Simulation summary

With r2SCAN+rVV10, we obtain for Ga3FrCl8 (space group C2/m) an electrons per atom (filled shells, Ga 4s) of 1.2, a band centre from the valence band top (filled shells, Ga 4s) of -4.57 eV, an electrons per atom (filled shells, Ga 4p) of 1.2, an electrons per atom (filled shells, Cl 3p) of 5.4 and a band centre from the valence band top (filled shells, Cl 3p) of -1.93 eV.

Calculations on In2La2BaS7 (space group Pbam) with GGA-PBE yield a formation energy of -1.55 eV/atom.

Calculations on Mo2O5 (space group Pmmn) (at 300 K) with r2SCAN+U+rVV10 yield a lattice thermal conductivity (a) of 14 W/(m K), a lattice thermal conductivity (b) of 9.2 W/(m K) and a lattice thermal conductivity (c) of 8.9 W/(m K).

With r²SCAN, we obtain for Zr2Nb (space group P4/nmm) a plasma frequency of 5.12 eV, a rms Fermi velocity of 3.91 ×10⁵ m/s, a resistivity times mean free path of 7.84 ×10⁻¹⁶ Ω m², a lowest plasma frequency of 3.53 eV, a highest plasma frequency of 5.75 eV and a resistivity times mean free path along best axis of 6.13 ×10⁻¹⁶ Ω m².

Calculations on a neutral nitrogen vacancy in GaCa6N5 (space group P63/mcm) with r²SCAN (remark: unsure) yield a change of the net moment by a vacancy of 0.00 μB.

Calculations on CaSr2S3 (space group P-3m1) with r2SCAN+rVV10 yield an electrons per atom (filled shells, S 3p) of 5.5 and a band centre from the valence band top (filled shells, S 3p) of -1.22 eV.

Calculations on In substituting for Pt (site 3 of 5) in Pt5S4Se5Te (space group P3m1) (1 in 15) with r2SCAN+D3(BJ)-ATM yield a calculated gap between filled and empty levels of 0.000 eV.

With r2SCAN+U, we obtain for TaMnSr2O6 (space group I4/mmm) a quadrupole coupling size (Mn) of 35.1 MHz, a highest NQR line (Mn) of 10.5 MHz, a field gradient Vzz (Ta) of -14.2 ×10²¹ V/m², a field gradient's asymmetry (Ta) of 0.00, a quadrupole coupling size (Ta) of 1089 MHz and a highest NQR line (Ta) of 233 MHz.

Calculations on Ir3VHf2 (space group R-3m) with r²SCAN yield a mean interband ε2 from 800 to 2500 nm of 35.

With r²SCAN, we obtain for ferroelectric Ta2Bi2SrO9 a mean longitudinal polar phonon of 64 meV.

Calculations on Au5Sr2Ge3 (space group Ibam) with r²SCAN yield a states at the Fermi level per eV per atom of its element (Sr 4d) of 0.37, a states at the Fermi level per eV per atom of its element (Au 5d) of 0.10, a states at the Fermi level per eV per atom of its element (Ge 4s) of 0.046 and a states at the Fermi level per eV per atom of its element (Ge 4p) of 0.48.

With r2SCAN+SOC, we obtain for Sr4Zr3O10 (space group I4/mmm) a valence spin splitting of 0.00 meV, a valence spin splitting coefficient α of 0.00 eV Å, a conduction spin splitting of 0.00 meV and a conduction spin splitting coefficient α of 0.00 eV Å.

With r2SCAN+SOC, we obtain for BeZnSi2As4 (space group I-4) a undoped Seebeck coefficient with scattering by density of states (900 K) of 43 μV/K.

Calculations on CoSnB2O6 (space group R-3) with r2SCAN+U yield an elastic constant (C15) of 10.9 GPa.

Calculations on TiCaF6 (space group R-3) with r²SCAN yield an electron Frohlich coupling of 14.4, a hole Frohlich coupling of 17.0 and a mean longitudinal polar phonon of 61 meV.

Calculations on ScK3Cl6 (space group P21/c) with r2SCAN+rVV10 yield an energy above hull of 0.0 meV/atom, a cohesive energy of 3.92 eV/atom and a density of 2.28 g/cm³.

Calculations on Al8Pd2Sr (space group C2/m) with r²SCAN yield a quadrupole coupling size (Pd) of 49.4 MHz and a highest NQR line (Pd) of 13.6 MHz.

With PET-OMAD-S (machine-learned potential), we obtain for InAl3As2Sb2 (space group R3m) (at 1.5 GPa) a lowest optical phonon at the zone centre (negative if imaginary) of 36.84 cm⁻¹.

Calculations on SnAuSc (space group P-62m) with optPBE-vdW yield a density of states within about 0.2 eV of the Fermi level of 0.629 states/eV per atom.

Calculations on RbPaF6 (space group Cmme) with r2SCAN+rVV10 yield a density of 4.85 g/cm³.

Calculations on PbZn2AuCa (space group I4mm) with rMS-RPBEl yield a formation energy of -0.34 eV/atom.

With LDA, we obtain for SnSSe (space group P21/m) a calculated band gap of 0.65 eV. When SnSSe (alloy, P-3m1) is measured, the band gap is 1.59 eV (nanostructure, diffuse reflectance).

Calculations on La4Ni3PtO10 (space group P-1) (-3% biaxial strain in the (001) plane) with HSE yield a calculated band gap of 2.81 eV.

With r2SCAN+U, we obtain for SnFe2MgO6 (space group R3) (at 300 K) a lattice thermal conductivity (a) of 10 W/(m K), a lattice thermal conductivity (b) of 10 W/(m K) and a lattice thermal conductivity (c) of 10 W/(m K).